{"compound": "CmO2", "space_group": "Fm-3m", "method": "r2SCAN", "modulus of elasticity in shear [GPa]": 51.2, "E [GPa]": 139, "lateral contraction ratio ν": 0.36, "density [g/cm3]": 11.6, "inverse volume compressibility [GPa]": 166, "universal anisotropy index (5G_V/G_R + K_V/K_R − 6)": 1.5}
{"compound": "B4C (boron carbide)", "space_group": "Cm", "method": "PBE", "remark": "in the model cell's axes, which needn't be the real crystal's", "C11 [GPa]": 497, "C12 [GPa]": 98.8, "C13 [GPa]": 92.8, "C33 [GPa]": 549, "C44 [GPa]": 202, "C66 [GPa]": 185}
{"compound": "pretulite (scandium orthophosphate)", "method": "PBE0", "theoretical band-gap energy [eV]": 7.48, "expt.": "optical gap = 7.5 eV (powder, exciton peak in VUV luminescence excitation spectrum)"}
{"compound": "Ge7Si3", "space_group": "R3m", "system": "(11-20)-plane biaxial strain: +2.4%", "method": "Tersoff (force field)", "lowest zone-center optical phonon frequency (negative if imaginary) [cm⁻¹]": 65.23}
{"compound": "Ru3VY2", "space_group": "P63/mmc", "method": "r2SCAN", "Drude plasma frequency [eV]": 2.7, "r.m.s. band velocity at the Fermi level [×10⁶ m/s]": 0.29, "Allen–Dynes logarithmically averaged phonon energy [meV]": 13, "Allen–Dynes root-mean-square phonon frequency ω_2 [meV]": 15, "product λ⟨ω²⟩ of electron-phonon coupling strength and mean-square phonon energy [meV²]": 190, "phonon energy at which the cumulative electron-phonon coupling λ(ω) reaches half its total [meV]": 13}
{"compound": "HoNbB4", "space_group": "P6/mmm", "system": "(0001) surface", "method": "r2SCAN", "adsorption energy of the undissociated NH3 molecule with the r²SCAN meta-GGA [eV]": -1.09}
{"compound": "CuSrCl4", "space_group": "I4/mcm", "method": "revTPSS", "remark": "not the ground state; doubtful: it includes the strain energy of another functional's geometry", "E_f [eV/atom]": -1.47}
{"compound": "brannerite Ti2PuO6", "method": "r2SCAN+U", "local magnetic moment on Pu [Bohr magnetons]": 3.60}
{"compound": "TiAcRbSe4", "space_group": "P21/m", "method": "r2SCAN+rVV10", "number of electrons in occupied 4p states per Rb atom": 6.0, "Rb 4p-band center vs. VBM (occupied states) [eV]": -10.19, "number of electrons in occupied 6d states per Ac atom": 1.8, "number of electrons in occupied 5f states per Ac atom": 0.5, "Ac 5f-band center vs. VBM (occupied states) [eV]": -2.85, "number of electrons in occupied 3d states per Ti atom": 2.7}
{"compound": "CuRh3Y4", "space_group": "P4/mmm", "method": "r2SCAN", "stiffness coefficient c11 [GPa]": 148, "stiffness coefficient c12 [GPa]": 78.3, "stiffness coefficient c13 [GPa]": 83.6, "stiffness coefficient c33 [GPa]": 146, "stiffness coefficient c44 [GPa]": 37.0, "stiffness coefficient c66 [GPa]": 27.8}
{"compound": "Mn4GaC2As", "space_group": "P-6m2", "method": "r2SCAN", "logarithmic volume derivative of the magnetic moment": 1.33, "inverse volume compressibility [GPa]": 156}
{"compound": "ScY3O6", "space_group": "Cmc21", "system": "chlorine-on-oxygen substitution, Wyckoff position 8b at (0.16, 0.01, 0.27), most favourable chemical potential limit for the defect", "method": "r2SCAN with HSE06 band edges", "remark": "further charges may be stable", "formation energy ΔE_f with the Fermi level at the center of the bandgap [eV]": 0.16}